BaMg6Ag4 [P-6m2] by vdW-DF-cx -> atomic volume 22.3 Å3/atom
ordered MoTa0.5Nb0.5As3 [Cm, #8], at 6 GPa by HISS -> atomic volume 17.0 Å3/atom
VGeAs [P4/nmm, #129] by r2SCAN -> atomic volume 15.2 Å3/atom
half-Heusler LuNiSb by LDA -> atomic volume 18.9 Å3/atom [measured: volume 20.04 Å³/atom (diffraction)]
AgInP4S6 [P3, #143] by r2SCAN -> atomic volume 26.2 Å3/atom
CeAmIn6 [P4/mmm, #123] by r2SCAN -> atomic volume 25.7 Å3/atom
TlBi4In7S18 [Pm, #6] by r2SCAN -> atomic volume 24.6 Å3/atom
In3GaAl2Sb6 [P-4m2] by r2SCAN -> atomic volume 32.1 Å3/atom
YAgSi [P63/mmc, #194] by r2SCAN -> atomic volume 20.7 Å3/atom
C7H12O4 [C2] by r2SCAN+rVV10 -> atomic volume 8.2 Å3/atom [measured: volume 8.67 Å³/atom (173 K, diffraction)]
Zn3STe2 [Imm2] by PET-OMat-S+D3(BJ) (machine-learned potential) -> atomic volume 25.0 Å3/atom
Cu2ZnSnSeS3 [P1, #1] by r2SCAN -> atomic volume 20.6 Å3/atom
Ge2STe3 [Cm], +1.6% biaxial strain in the (001) plane by LDA (remark: doubtful: a label or description may not fit the structure that was computed) -> atomic volume 31.5 Å3/atom
CaPd2Zn9 [P6/mmm] by r2SCAN -> atomic volume 15.9 Å3/atom
NbGe2 [P6222, #180] by SevenNet-l3i5 (machine-learned potential) -> atomic volume 16.5 Å3/atom
Os3IrB4 [P-6m2, #187], no spin by r2SCAN -> atomic volume 10.4 Å3/atom
MgAuZn2 [I4/mmm, #139] by r2SCAN-L -> atomic volume 15.9 Å3/atom
HgBrI [Cmc21, #36], at 4 GPa by rev-vdW-DF2 -> atomic volume 29.1 Å3/atom
RbSiHSe3 [C2/m, #12] by r2SCAN+rVV10 -> atomic volume 25.2 Å3/atom
Nd2W3O12 [C2/c] by HSE06 -> atomic volume 14.7 Å3/atom [measured: volume 14.36 Å³/atom (293 K, diffraction)]
chalcopyrite CdGeAs2 [I-42d, #122], -1.5% biaxial strain in the (110) plane by PBEsol -> atomic volume 24.5 Å3/atom
Sr2InBi5 [I4/mmm, #139], started as I4/mmm by r2SCAN+SOC -> atomic volume 32.2 Å3/atom
scottyite (BaCu2Si2O7) by r2SCAN -> atomic volume 13.0 Å3/atom [measured: volume 13.04 Å³/atom (diffraction)]
KCrP2S7 [C2, #5] by r2SCAN -> atomic volume 24.0 Å3/atom [measured: volume 23.16 Å³/atom (diffraction)]
InGeRuO6 [P-31c, #163] by r2SCAN -> atomic volume 11.1 Å3/atom
Ti3SiO [Cmcm, #63] by r2SCAN -> atomic volume 13.0 Å3/atom
Co5SiP2 [I-4m2, #119] by r2SCAN+rVV10 -> atomic volume 12.4 Å3/atom
InMoO3 [P-1, #2] by r2SCAN -> atomic volume 12.2 Å3/atom
Cu2Si [R-3m, #166] by PBEsol -> atomic volume 12.7 Å3/atom
CaSnSe2 [P4/mmm, #123] by PET-OMAD-S (machine-learned potential) -> atomic volume 25.9 Å3/atom
BaIn2Ge2 [P-3m1] by r2SCAN+rVV10 -> atomic volume 28.0 Å3/atom
TiTaMoIr [F-43m] by MS-B86bl -> atomic volume 15.6 Å3/atom